Calculated properties

monoclinic Ga5Al3SiO14 in Cm by r²SCAN → mean atomic volume 10.0 A^3/atom
orthorhombic Ti3Al in Pmmn by GGA-PBEsol → mean atomic volume 16.2 A^3/atom [experiment: Ti3Al (P63/mmc): volume 16.72 Å³/atom (300 K, diffraction)]
monoclinic Ta5Co in P2/m by r2SCAN+rVV10 → mean atomic volume 16.7 A^3/atom
triclinic Sr16Y7Bi8TiO48 in P1 by r2SCANh → mean atomic volume 14.6 A^3/atom
monoclinic La5Si2BO13 in Pm by r²SCAN → mean atomic volume 13.6 A^3/atom
tetragonal Na2LiSbSe4 in I-4 by SevenNet-l3i5 (machine-learned potential) → mean atomic volume 28.1 A^3/atom
monoclinic SrHfS3 in C2/m by r²SCAN → mean atomic volume 24.4 A^3/atom
tetragonal Mo2FeB2 in P4/mbm by SevenNet-0 (machine-learned potential) → mean atomic volume 10.5 A^3/atom [experiment: volume 10.60 Å³/atom (diffraction)]
hexagonal Ba5Zn6 in P-6m2 by r²SCAN → mean atomic volume 31.0 A^3/atom
cubic Ti3AuC in Pm-3m by r²SCAN → mean atomic volume 14.4 A^3/atom
tetragonal LaCu2GeSi in I4mm by PET-OMat-S (machine-learned potential) → mean atomic volume 17.7 A^3/atom
triclinic Cs(H2SeO3)(HSeO3) in P1 by r2SCAN+rVV10 → mean atomic volume 13.6 A^3/atom
monoclinic CrTe2I in C2/m by r2SCAN+rVV10 → mean atomic volume 31.3 A^3/atom
Li2MgSnS4 in Pc by r²SCAN → mean atomic volume 22.2 A^3/atom
C12H14O5S in P-1 by r2SCAN+rVV10 → mean atomic volume 8.9 A^3/atom
monoclinic Sc4CuO7 in C2/m by MACE-MPA-0 (machine-learned potential) → mean atomic volume 11.3 A^3/atom
monoclinic V2Ru2SbAs in Pm by r²SCAN → mean atomic volume 17.0 A^3/atom
MgGeP2 in I-42d, +1% biaxial strain in the (001) plane by r²SCAN → mean atomic volume 22.1 A^3/atom
trigonal SrWF6 in P312 by GGA-PBEsol → mean atomic volume 17.0 A^3/atom
orthorhombic Mg6PtAu5 in Immm by r²SCAN → mean atomic volume 17.1 A^3/atom
rhombohedral Mg2SbS in R-3m by r²SCAN → mean atomic volume 21.2 A^3/atom
monoclinic Ca4Ti4O11 in Pm by r2SCAN+U → mean atomic volume 11.9 A^3/atom
tetragonal Ta2V2GeSi in P4mm by optB88-vdW → mean atomic volume 15.1 A^3/atom
hexagonal Ce3AlCrS7 in P6_3 by r²SCAN → mean atomic volume 22.5 A^3/atom
monoclinic NS in P2_1/c, at 3 GPa by HSE06+D3 → mean atomic volume 15.1 A^3/atom
CsLaSTe in R3m, -3.6% biaxial strain in the (0001) plane by CHGNet 0.3.0 (machine-learned potential) → mean atomic volume 36.4 A^3/atom
trigonal MgZn4O5 in P3m1 by r2SCANh → mean atomic volume 11.7 A^3/atom
hexagonal Mg2CoSn in P6_3/mmc, -2% uniaxial strain along [11-20] by SevenNet-0 (machine-learned potential) → mean atomic volume 18.1 A^3/atom
HfCrSi in Pnma by r²SCAN → mean atomic volume 15.8 A^3/atom
orthorhombic C8H2Cl2N2O2 in Pnma by r2SCAN+rVV10 → mean atomic volume 13.4 A^3/atom
hexagonal Y3CuAl3Ge2 in P-62m by AM05 → mean atomic volume 19.1 A^3/atom
trigonal In3AlN3P in P3m1 by PET-OMAD-S (machine-learned potential) → mean atomic volume 16.2 A^3/atom